First-principles data

With r2SCAN+rVV10, we obtain for stannite Cu2CdGeTe4 a mean electron mass of 0.21 m_e.
With r2SCAN+rVV10, we obtain for LaAlSe3 in C2/m, No. 12 an elastic constant (C11) of 84.0 GPa, an elastic constant (C12) of 38.4 GPa, an elastic constant (C13) of 43.2 GPa, an elastic constant (C22) of 102 GPa, an elastic constant (C23) of 47.2 GPa and an elastic constant (C33) of 79.2 GPa.
Calculations on BaSnRuO6 in P-31c, No. 163 with DFT-r2SCAN (remark: has imaginary modes; without LO-TO splitting) yield a top optical phonon of 697 cm-1.
Calculations on SrNiSn3 in I4mm with DFT-r2SCAN yield a phonon-limited resistivity at 300 K of 21.0 μΩ cm.
With DFT-r2SCAN, we obtain for the interface between HfSi2 and SiGe(001) an interface energy of 1.41 J/m².
With DFT-r2SCAN, we obtain for Nb14MoIr in P4/mmm, No. 123 (remark: metallic, and in good metals electrons carry most of the heat) a bulk over shear modulus of 3.56, a longitudinal sound speed of 5.31 km/s, a transverse sound speed of 2.40 km/s, a mean sound speed of 2.71 km/s, a Debye temperature of 310 K and a minimum lattice thermal conductivity of 0.84 W/(m K).
Measurements on Na2Mn(SeO4)2·2H2O (P21/c) find a volume of 11.38 Å³/atom (diffraction). Calculations on Na2Mn(SeO4)2·2H2O in P2_1/c, No. 14 with r2SCAN+U yield a volume of 11.2 Å³/atom.
With DFT-r2SCAN, we obtain for V6AuSn in Pm-3 an elastic constant (C11) of 257 GPa, an elastic constant (C12) of 69.4 GPa and an elastic constant (C44) of 60.4 GPa.
With r2SCAN+U, we obtain for mullite-type YMn2O5 a rms displacement at 298 K (Y, a) of 0.064 Å, a rms displacement at 298 K (Y, b) of 0.057 Å, a rms displacement at 298 K (Y, c) of 0.062 Å, a rms displacement at 298 K (Mn, a) of 0.062 Å, a rms displacement at 298 K (Mn, b) of 0.055 Å and a rms displacement at 298 K (Mn, c) of 0.051 Å.
With r2SCAN+rVV10, we obtain for an orthorhombic GeSe(001)/monoclinic SrNb2O6(010) junction a work of separation of 0.656 J/m², a shortest distance across of 1.92 Å and an interface dipole of 0.381 eV.
Calculations on Sr2GaCmO5 in Fmmm, No. 69 with DFT-r2SCAN yield an energy of formation of -2.92 eV/atom.
With r2SCAN+rVV10, we obtain for a-As37Te40Se23 (remark: a learned potential made the glass) a harmonic heat capacity (500 K) of 0.254 J/(g K) and a harmonic heat capacity (600 K) of 0.255 J/(g K).
With DFT-r2SCAN, we obtain for PdAg in I4_1/amd, No. 141 a mean interband ε2 from 800 to 2500 nm of 26.
Calculations on WMo2Te6 in P3m1, No. 156 with r2SCAN + spin-orbit coupling (remark: The undoped crystal's own electrons and holes change the coefficient by 10 μV/K or more up to 10¹⁸ per cm³ at 600 K and up to 10¹⁹ at 900 K, and the second set's often at heavier doping and lower temperature too. Those values hang on the gap, and on giving electrons and holes the same relaxation time. r2SCAN usually makes a gap too narrow. HSE06 gives these bands a gap of 0.87 eV) yield a undoped Seebeck coefficient with scattering by density of states (600 K) of 525 μV/K and a undoped Seebeck coefficient with scattering by density of states (900 K) of 344 μV/K.
Calculations on Gd2Re3B6 in C2/c, No. 15 with DFT-r2SCAN (remark: metallic, and in good metals electrons carry most of the heat) yield a bulk over shear modulus of 1.74, a longitudinal sound speed of 5.90 km/s, a transverse sound speed of 3.37 km/s, a mean sound speed of 3.74 km/s, a Debye temperature of 486 K and a minimum lattice thermal conductivity of 1.3 W/(m K).
With SevenNet-l3i5 (machine-learned potential), we obtain for TaTi2O6 in P4_2/mnm, No. 136 an elastic constant C44 of 83.64 GPa and a Poisson's ratio (Hill average) of 0.312.
Calculations on Sr2ErMoO6 in P21/c with DFT-HSE06 (remark: 4f moments left out) yield a sizes of the largest moments within atomic spheres (Mo) of 0.52 μB.
With DFT (LDA), we obtain for MgPtSn in F-43m a bulk modulus of 100 GPa.
Calculations on substitutional lanthanum on the calcium site (La(Ca)) in Na2Ca3B5O8(SO4)2(OH)2Cl in C2/c, No. 15 (8f site at (0.09, 0.26, 0.6)) with r2SCAN with HSE06 band edges yield a zero phonon line (hole capture at charge 0) of 6.05 eV, a relaxation energy (hole capture at charge 0) of 2.29 eV, a mean phonon energy (hole capture at charge 0) of 92 meV, a lower bound on the Huang Rhys factor (hole capture at charge 0) of 24.9, a classical barrier to nonradiative capture (hole capture at charge 0) of 1.55 eV and an emission peak if radiative (hole capture at charge 0) of 3.76 eV.
Calculations on MnPt5 in P2/m, No. 10 with PBEsol+DMFT yield a largest lasting moment of a d shell in the paramagnet of 3.987 μB and a largest instantaneous moment of a d shell of 4.087 μB.
Calculations on C18H12Br2MnN6 in P-1, No. 2 with r2SCAN+rVV10 yield a volume of 11.5 Å³/atom.
With HSEsol, we obtain for Cs4NiPtSe4 in Cm, No. 8 a calculated smallest direct gap of 2.322 eV.
Calculations on C18H10F2N2O4 in P-1, No. 2 with r2SCAN+rVV10 yield a hole mass (along a) of 2.6 m_e.
With DFT-HSE06, we obtain for AlPuO3 in Pm-3m, No. 221 a calculated band gap of 2.64 eV.